Computed values

[PBE] FeB-type YPt: formation enthalpy = -1.3 eV/atom [experiment: formation enthalpy = -208 kJ/mol (powder, direct synthesis calorimetry at 1473 K)]
[r2SCAN] TlPuO3 in Fd-3m: formation enthalpy = -2.3 eV/atom
[r2SCAN] tetragonal Li₄MgPt₂Zn in #115: formation enthalpy = -0.6 eV/atom
[r2SCAN] tetragonal Sc₄Rh₅Zn in #123: formation enthalpy = -1.0 eV/atom
[r2SCAN] ZrPdCuIn in F-43m: formation enthalpy = -0.5 eV/atom
[r2SCAN+rVV10] triclinic C₃₄H₄₂Si₄ in #2: formation enthalpy = 0.0 eV/atom
[r2SCAN+rVV10] orthorhombic FeNiCo₂Ge₈ in #71: formation enthalpy = 0.1 eV/atom
[r2SCAN] monoclinic LiErO₂: formation enthalpy = -3.2 eV/atom
[r2SCAN] TiTaCr in Imma: formation enthalpy = 0.2 eV/atom
[r2SCAN] tetragonal Ca₂Zn₃GaAl₄ in #115: formation enthalpy = -0.3 eV/atom
[PBEsol] monoclinic BaTaNbO₆ in #8: formation enthalpy = -3.0 eV/atom
[r2SCAN+U] monoclinic MgScVO₄ in #12: formation enthalpy = -3.2 eV/atom